Calculated properties

According to r²SCAN, TbIrIn in P-62m, no. 189 (remark: 4f levels left out) has an energy above the convex hull of 0.0 meV per atom, a total DOS at the Fermi energy of 0.62 per eV per atom, an unenhanced Sommerfeld coefficient γ of 4.38 mJ/(mol K²), a volumetric mass density of 12.13 g/cm3 and a formation energy with SOC of -0.831 eV per atom.
In experiments on Sn (Fd-3m), the heat capacity is 25.77 J/(mol K) (gray tin, 298 K) and the standard entropy is 44.1 J/(mol K) (298.15 K, evaluated compilation). According to r²SCAN, α-Sn in Fd-3m has a molar heat capacity at constant pressure and 300 K of 24.20 J/(mol K) and an entropy at 298.15 K of 42.95 J/(mol K).
According to r²SCAN, La₂Rh₃CuP₄ in P-4m2, no. 115 has an energy above the convex hull of 16 meV per atom, an E_coh per atom of 5.29 eV per atom, a total DOS at the Fermi energy of 0.42 per eV per atom, an unenhanced Sommerfeld coefficient γ of 10.0 mJ/(mol K²) and a volumetric mass density of 7.56 g/cm3.
Experiment gives V2AlC (P63/mmc) a Sommerfeld coefficient of 9.08 mJ/(mol K²) (MAX phase, low-temperature heat capacity). At the r²SCAN level, V2AlC MAX phase in P63/mmc shows a superconducting gap parameter Δ of 0.031 meV, a superconducting London penetration depth of 56 nm, a coherence length in the superconducting state of 1700 nm, a phonon-enhanced Sommerfeld coefficient of 8.6 mJ/(K² mol of formula units), a density of states at the Fermi level for both spins of 0.67 per eV per atom and a ħΩ_p of 4.1 eV.
At the PBEsol+DMFT level, CoPt3Cu4 in P-1 shows a Sommerfeld coefficient of 72.144 mJ/(mol K²).
According to GGA-PBEsol, Tl₂Se₅ in I4/m, no. 87 has a frequency of the lowest Γ-point optical mode (negative values denote imaginary frequencies) of 22.86 1/cm, an isotropically averaged linear thermal expansion coefficient (TEC) at 300 K of 11.39 ppm/°C, a basal-plane linear expansion coefficient α⊥ at 300 K of 12.89 ppm/°C, an αc at 300 K of 8.385 ppm/°C, an average Grüneisen parameter at 300 K of 0.458 and a molar heat capacity at constant pressure and 300 K of 170.66 J/(mol K).
At the PBEsol+DMFT level, Co₅Ni₇ in C2/m, no. 12 shows a Sommerfeld coefficient of 255.2 mJ/(mol K²).
At the r²SCAN level, EuPt₄Hg in F-43m, no. 216 shows an energy above the convex hull of 0.0 meV per atom, an E_coh per atom of 4.92 eV per atom, a total DOS at the Fermi energy of 0.87 per eV per atom, an unenhanced Sommerfeld coefficient γ of 12.36 mJ/(mol K²), a volumetric mass density of 16.92 g/cm3 and a formation energy with SOC of -0.672 eV per atom.
At the r²SCAN level, Ca₂YMg₉ in R-3m, no. 166 shows an energy above the convex hull of 35 meV per atom, an E_coh per atom of 2.04 eV per atom, a total DOS at the Fermi energy of 0.56 per eV per atom, an unenhanced Sommerfeld coefficient γ of 16.0 mJ/(mol K²) and a volumetric mass density of 2.03 g/cm3.
At the a learned potential, harmonic, at constant volume, without any electrons' part, on a structure that the potential relaxed and DFT didn't level, Sr6Tl2Ga9Al6Ge31 in R3 (element: Sr) shows a constant-volume heat capacity CV at 298 K (MLIP, harmonic approximation) of 1264 J/(mol K).
At the PBEsol+DMFT level, Hf₃Ru₄Al in R-3m, no. 166 shows a Sommerfeld coefficient of 7.008 mJ/(mol K²).
According to r²SCAN, Ca₆Ag₁₆N in Im-3m, no. 229 has an energy above the convex hull of 0.0 meV per atom, an E_coh per atom of 3.06 eV per atom, a total DOS at the Fermi energy of 0.30 per eV per atom, an unenhanced Sommerfeld coefficient γ of 16.3 mJ/(mol K²) and a volumetric mass density of 7.03 g/cm3.
At the PBEsol+DMFT level, NiPd₄In in Cmmm, no. 65 (under 6 GPa pressure) shows a Sommerfeld coefficient of 25.704 mJ/(mol K²).
In the lab, NbTe2 (C2/m) shows a superconducting temperature of 0.74 K and a Sommerfeld coefficient of 3 mJ/(mol K²). According to PBEsol+SOC, monoclinic NbTe₂ in C2/m, no. 12 has an EPC constant λ of 0.35, a share of the total EPC constant due to the three lowest-frequency phonon branches of 38 %, a superconducting transition temperature of 0.00 K, a Tc^aniso of 0.17 K, a phonon-enhanced Sommerfeld coefficient of 3.4 mJ/(K² mol of formula units) and a density of states at the Fermi level for both spins of 0.36 per eV per atom.
According to r²SCAN, BaNi5InP2 in P4/mmm has an energy above the convex hull of 11 meV per atom, an E_coh per atom of 4.42 eV per atom, a total DOS at the Fermi energy of 0.59 per eV per atom, an unenhanced Sommerfeld coefficient γ of 12.60 mJ/(mol K²) and a volumetric mass density of 7.08 g/cm3.
According to PBEsol+DMFT, ZrRu2Sb in P4/mmm has a Sommerfeld coefficient of 3.936 mJ/(mol K²).
At the r²SCAN level, melt-quenched amorphous Fe-B-Co-Zr (21 at.% B, 16 at.% Co and 5 at.% Zr, balance Fe) (remark: a learned potential made the glass) shows a vibrational entropy at 300 K of 3.02 k_B per atom and a ZPE of 48.5 meV per atom.
At the r²SCAN level, NiPd in Cmcm, no. 63 shows an energy above the convex hull of 87 meV per atom, an E_coh per atom of 4.30 eV per atom, a total DOS at the Fermi energy of 1.28 per eV per atom, an unenhanced Sommerfeld coefficient γ of 6.04 mJ/(mol K²) and a volumetric mass density of 10.59 g/cm3.
According to r²SCAN, NiCu₃Au₄ in Pmmm, no. 47 has an energy above the convex hull of 36 meV per atom, an E_coh per atom of 3.76 eV per atom, a total DOS at the Fermi energy of 0.39 per eV per atom, an unenhanced Sommerfeld coefficient γ of 7.44 mJ/(mol K²), a volumetric mass density of 15 g/cm3 and a formation energy with SOC of -0.025 eV per atom.
According to r²SCAN, MgPt₂Ga in P4/mmm, no. 123 has an energy above the convex hull of 5 meV per atom, an E_coh per atom of 4.79 eV per atom, a total DOS at the Fermi energy of 0.20 per eV per atom, an unenhanced Sommerfeld coefficient γ of 1.88 mJ/(mol K²), a volumetric mass density of 13.46 g/cm3 and a formation energy with SOC of -0.780 eV per atom.
At the r2SCAN, harmonic, at constant volume level, Ti2Fe2Ir2ZnSi in R-3m (element: Zn) shows a r²SCAN-calculated harmonic lattice heat capacity Cv at 298 K of 178.4 J/(mol K).
According to r²SCAN, VCuSb in I4/mmm, no. 139 has an energy above the convex hull of 55 meV per atom, an E_coh per atom of 3.83 eV per atom, a total DOS at the Fermi energy of 0.50 per eV per atom, an unenhanced Sommerfeld coefficient γ of 3.57 mJ/(mol K²), a volumetric mass density of 7.80 g/cm3 and a formation energy with SOC of -0.126 eV per atom.
According to r²SCAN, MnRh2Ir5 in I4/mmm has an energy above the convex hull of 18 meV per atom, an E_coh per atom of 6.34 eV per atom, a total DOS at the Fermi energy of 0.98 per eV per atom, an unenhanced Sommerfeld coefficient γ of 18.48 mJ/(mol K²), a volumetric mass density of 18.2 g/cm3 and a formation energy with SOC of -0.132 eV per atom.
According to PBEsol+DMFT, BaIrRhB₂ in F222, no. 22 has a Sommerfeld coefficient of 3.070 mJ/(mol K²).